DFT results

When Ba2LaNbO6 [C2/m] (-2% uniaxial strain along [100]) is calculated with HSE06, the distance from La to its farthest first-shell neighbor is 2.388 angstrom and the mean ε_trans is 0.593 %.
When Ni₂La₃P₂N₃ [I4/mmm] is calculated with r²SCAN, the density of electronic states at εF is 0.35 per eV per atom.
When Se₂S [C2] (temperature: 300) is calculated with r2SCAN+rVV10, the lattice thermal conductivity along the most conductive direction at 300 K (BTE, r2SCAN) is 3.88 W/m·K, the isotope-pure κph at T = 300 K, averaged over directions (BTE, r2SCAN) is 1.85 W/m·K, the 4-phonon to total scattering rate ratio for heat-carrying modes (phonon BTE, r2SCAN, 300 K) is 11.5 %, the Λ50 at 300 K (phonon BTE, r2SCAN) is 10.7 nm, the r2SCAN-BTE κl ∥ a at 300 K is 0.92 W/m·K and the κL along b at 300 K (r2SCAN, phonon BTE) is 0.68 W/m·K.
We ran HSE06 with r2SCAN's spin-orbit shift on TiNBr on WSeS and found that its calculated bandgap of WSeS is 1.90 eV and its calculated bandgap of TiNBr is 1.60 eV.
We ran r²SCAN on HfNb2In [P4/mmm] and found that its imaginary dielectric function ε2 (interband only) at 3 eV is 17 and its imaginary dielectric function ε2 (interband only) at 5 eV is 8.3.
We ran r²SCAN on IrZr₃N [Cmcm] and found that its incompressibility is 184 GPa.
We ran PBEsol on ZnIn4P4Se [R3m] (+0.8% biaxial strain in the (0001) plane) and found that its hole effective mass mh* harmonically averaged over directions is 0.136 m_0, its E(ε) − E(0) is 1.277 meV atom⁻¹ and its average in-plane stress (tensile positive) is 1.061 GPa.
We ran PET-MAD-S 1.6 (machine-learned potential) on AlIn₄P₃Sb₂ [Imm2] and found that its lowest ω_opt(Γ) (< 0 if imaginary) is 35.22 cm^-1.
When Al₇Cu₂Co [P4/mnc] is calculated with r²SCAN, the heat of formation is -0.26 eV atom⁻¹.
We ran r2SCAN+SOC on In-site Cd (next to 8 Ag and 4 In) in In₃Ag₅ [Cmmm] (1 in 12) and found that its density of electronic states g(E) within roughly 0.4 eV on either side of the Fermi level is 0.291 states/eV per atom.
We ran r2SCAN+rVV10 with HSE06 band edges on F-43m cadmium telluride (110)/I4₁/amd calcium chromate (100) and found that its valence band step from CaCrO₄ to CdTe is 3.18 eV and its conduction band step from CaCrO₄ to CdTe is 0.916 eV.
When SnRhHfLi [F-43m] is calculated with r²SCAN, the convex hull distance ΔE_hull is 0.0 meV atom⁻¹, the E_coh is 4.93 eV atom⁻¹, the calculated density is 10.28 g/cm3 and the formation energy E_f calculated with spin–orbit coupling (SOC) is -0.772 eV atom⁻¹.
We ran r²SCAN on SnZnLa₂ [P4/mmm] and found that its imaginary dielectric function ε2 (interband only) at 0.5 eV is 51, its imaginary dielectric function ε2 (interband only) at 0.75 eV is 36, its imaginary dielectric function ε2 (interband only) at 1 eV is 40, its imaginary dielectric function ε2 (interband only) at 1.25 eV is 33, its imaginary dielectric function ε2 (interband only) at 1.5 eV is 26 and its imaginary dielectric function ε2 (interband only) at 2 eV is 21.
When InRhPt₂ [P4/mmm] is calculated with r²SCAN, the L* (CIELAB colour) is 83, the CIELAB a* is -5, the b* is 4 and the colour coordinate C* (CIELAB) is 7.
We ran r²SCAN on LaTiNO2 [I212121] (+1% biaxial strain in the (001) plane) and found that its mean atomic volume is 12.5 Å³/atom.
When MoZnCa₂O₆ [P2₁/c] is calculated with r²SCAN, the convex hull distance ΔE_hull is 33 meV atom⁻¹, the E_coh is 5.42 eV atom⁻¹ and the calculated density is 4.84 g/cm3.
We ran r2SCAN+rVV10 on SrBaSiS₄ [P2₁/m] (at 300 K) and found that its frequency below which phonons contribute 50% of κL is 43 cm^-1 and its frequency below which phonons contribute 90% of κL is 189 cm^-1.
We ran r2SCAN+rVV10 on ScMnBa₂Te₅ [Cmc2₁] (at 300 K) (remark: metallic, and in good metals electrons carry most of the heat; the lattice part leaves out scattering by electrons, so may be too high) and found that its lattice thermal conductivity along the a axis is 1.6 W/m·K, its b-axis lattice thermal conductivity is 0.48 W/m·K and its lattice thermal conductivity along the c axis is 0.75 W/m·K.
When NbK₂O₂F₃ [Pnma] is calculated with HSE06, the calculated Eg is 4.75 eV.
When Ir3Zr (Pm-3m) is measured, the volume is 15.33 Å³/atom (diffraction). When Cu3Au-type Ir₃Zr is calculated with PBEsol, the mean atomic volume is 15.2 Å³/atom.
When a neutral Zr vacancy in ZrGe [Pnma] (Zr-rich) is calculated with r²SCAN, the E_f is 3.24 eV.
When Na3WO3F3 [R3] is calculated with r²SCAN, the convex hull distance ΔE_hull is 0.0 meV atom⁻¹, the E_coh is 4.95 eV atom⁻¹, the calculated density is 4.51 g/cm3 and the formation energy E_f calculated with spin–orbit coupling (SOC) is -2.713 eV atom⁻¹.
When F on S's site in CuMg2InS4 [I-42m] is calculated with r2SCAN with HSE06 band edges, the (0/+1) thermodynamic transition level above the valence band edge is 1.48 eV, the (0/+1) thermodynamic transition level below the conduction band edge is 0.93 eV, the (-1/0) thermodynamic transition level above the valence band edge is 1.79 eV and the (-1/0) thermodynamic transition level below the conduction band edge is 0.61 eV.
We ran the study of a defect (r2SCAN, against HSE06's band edges) on a Cl interstitial in HgCuAgSiSe₄ [I-4] and found that its defect formation energy E_f (EF at midgap, most favorable chemical potentials) is 2.19 eV and its formation energy of the interstitial with the Fermi level at midgap, referenced to the pure element is 0.54 eV.
When VTi₅C₃ [C2/m] is calculated with r²SCAN, the shortest V–C bond length is 2.05 angstrom and the shortest Ti–C bond length is 2.08 angstrom.
When GdBa₂Cl₇ [P2₁/c] is calculated with r2SCAN+rVV10, the VB effective density of states at 300 K is 5.4e+20 cm⁻³, the VB1–VB2 splitting in the spin channel of the VBM is 0.00 eV and the depth of the opposite-spin valence-band top below the VBM is 0.03 eV.
When PtNiLa₂P₂ [P-6m2] is calculated with r²SCAN, the wavelength at the reflectance minimum is 440 nm and the reflectivity at the bottom of the spectral dip is 33 %.
We ran PBEsol on Cu₂YLaO₂Te₂ [P4mm] and found that its incompressibility is 79 GPa.
We ran r2SCAN+rVV10 on monolayer GeBi₂Te₄ stacked on monolayer bismuth telluroiodide (remark: unreliable, as it has next to no gap) and found that its interlayer binding energy per unit area is 12.05 meV Å⁻² and its vertical distance between the layers is 3.645 angstrom.
We ran r2SCAN+rVV10 with HSE06 band edges on P2/c scandium tantalate (110) contacted by Pm-3m VTc (110) (remark: this method failed a lab check: a barrier's change between two metals on one substrate) and found that its Schottky barrier Φn is 1.29 eV and its Schottky barrier Φp is 4.51 eV.
When electrons in the conduction band of MoCu₂O₄ [Fd-3m] is calculated with HSE06+SOC, the largest ratio of power factor to scattering time at 300 K is 25 ×10¹⁰ W/(m K² s), the largest ratio of power factor to scattering time at 600 K is 49 ×10¹⁰ W/(m K² s) and the largest ratio of power factor to scattering time at 900 K is 53 ×10¹⁰ W/(m K² s).
We ran rVV10 on CuSiO₃ [Pmma] (-1% biaxial strain in the (001) plane) (remark: not the ground state) and found that its total magnetic moment per atom is 0.20 Bohr magnetons per atom.